[r2SCAN] CdZn2Se3 [P31m]: computed VBM–CBM gap = 1.5 eV
[r²SCAN+rVV10] CoBe3 [Fm-3m]: crystallographic density Dx = 4.37 g/cc, E_compound − E_competing phases = 87 meV per atom, E_coh = 4.29 eV/atom, DOS(EF) = 0.41 per eV per atom
[r2SCAN] Cd2Os(CN)6 [P-31m]: effective mass of holes in the a–b plane = 1.6 m_e, effective hole mass along the crystallographic c axis = 1.1 m_e
[r2SCAN] MgZn3W4O16 [P2]: ΔHf = -2.3 eV/atom
[r²SCAN+rVV10] KAuSe2 [P4/mbm]: F_vib(50 K) = 22 meV per atom, F_vib(100 K) = 16 meV per atom, F_vib(200 K) = -10 meV per atom, F_vib(298 K) = -47 meV per atom, F_vib(600 K) = -206 meV per atom, F_vib(1000 K) = -477 meV per atom
[r2SCAN] phenacite (Be2SiO4): mean LO phonon frequency ωLO = 124 meV
[r²SCAN+rVV10] Cu3In2GaSe6 [C2]: magnetization M = 0.0 μB per atom
[r²SCAN+rVV10] SrNdAgSe2S [Cmcm]: energy separation ΔE to the next valence band = 0.00 eV
[PBEsol] Sn4Cd3PbSe2Te6 [Pm]: ΔHf = -0.3 eV/atom
[r²SCAN+rVV10] amorphous Ti51Bi49 oxide (remark: a learned potential made the glass): mass density ρm = 6.67 g/cc
[evGW0 from r²SCAN] beta-ZnP2: lowest direct quasiparticle bandgap at the evGW₀ level = 1.66 eV; vs lab value: band gap 1.6 eV (beta, monoclinic, exciton optical spectroscopy)
[r2SCAN] InTe-II, +2.4% biaxial strain in the (111) plane: cell length a = 6.278 angstrom, crystallographic density Dx = 6.519 g/cc, average nearest-neighbor distance ⟨dNN⟩ = 3.139 angstrom, minimum distance from In to its nearest neighbors = 3.139 angstrom, maximum first-shell bond length around indium = 3.139 angstrom, strain perpendicular to the (111) plane = -2.534 %; vs lab value: InTe (NaCl type, Fm-3m): a = 6.154 Å (metastable, retained from high pressure, X-ray powder diffraction); unstrained InTe (tetragonal, I4/mcm): density 6.29 g/cm³
[r²SCAN+U] Fe10OF19 [Amm2]: elastic constant C44 = 14.5 GPa, elastic constant C55 = 21.6 GPa, elastic constant C66 = 38.0 GPa
[r²SCAN with HSE06 band edges] Ca3BN3 [P4/mmm], B vacancy: transition level ε(2-/3-) measured from the VBM = 1.16 eV, transition level ε(2-/3-) measured down from the CBM = 0.17 eV
[r²SCAN with spin–orbit coupling] W8Mn [I4/mmm]: magnetic anisotropy constant K = -3.66 MJ/m³, E_MAE = -3.2 meV per magnetic atom, spin-only saturation magnetization μ₀M_s = 0.20 T
[r2SCAN] Pd5In2Sb [I4/mmm]: total DOS at the Fermi energy calculated with SOC = 0.42 per eV per atom
[r2SCAN] Ti3Si2 [P4/mbm]: F_vib(50 K) = 51 meV per atom, F_vib(100 K) = 50 meV per atom, F_vib(200 K) = 42 meV per atom, F_vib(298 K) = 24 meV per atom, F_vib(600 K) = -70 meV per atom, F_vib(1000 K) = -252 meV per atom
[r2SCAN] Mn4GaGeC2 [P-6m2]: modulus of the germanium nuclear quadrupole coupling e²Qq/h = 69.9 MHz, highest pure quadrupole resonance frequency of germanium = 11.6 MHz, principal EFG component Vzz at the C site = 0.59 ×10²¹ V/m², asymmetry parameter η of the C EFG tensor = 0.00
[r²SCAN+rVV10] a-Si0.68Al0.32O0.754N0.724 (remark: a learned potential made the glass): mass density ρm = 2.91 g/cc
[r2SCAN] La2Zn3Ga5 [Ibam]: magnetization M = 0.0 μB per atom
[r²SCAN+U] MnPtIrO6 [P-31c]: mean Bader charge on manganese atoms = 1.76 e, mean Bader charge on platinum atoms = 1.70 e, mean Bader charge on iridium atoms = 2.11 e, mean Bader charge on oxygen atoms = -0.93 e
[r²SCAN+rVV10] RbAuI2Br2 [P21/c]: computed Eg^dir (with SOC) = 1.10 eV
[r²SCAN+rVV10] C7H6INO4S [P21/c]: carbon 2p occupation number per atom = 2.7, barycentre of the filled part of the C 2p band referenced to the valence band edge Ev = -4.66 eV, hydrogen 1s occupation number per atom = 0.6, barycentre of the filled part of the H 1s band referenced to the valence band edge Ev = -5.98 eV, oxygen 2p occupation number per atom = 4.8, barycentre of the filled part of the O 2p band referenced to the valence band edge Ev = -3.86 eV
[r2SCAN] Rb6CdO4 [P63mc]: ΔHf = -1.2 eV/atom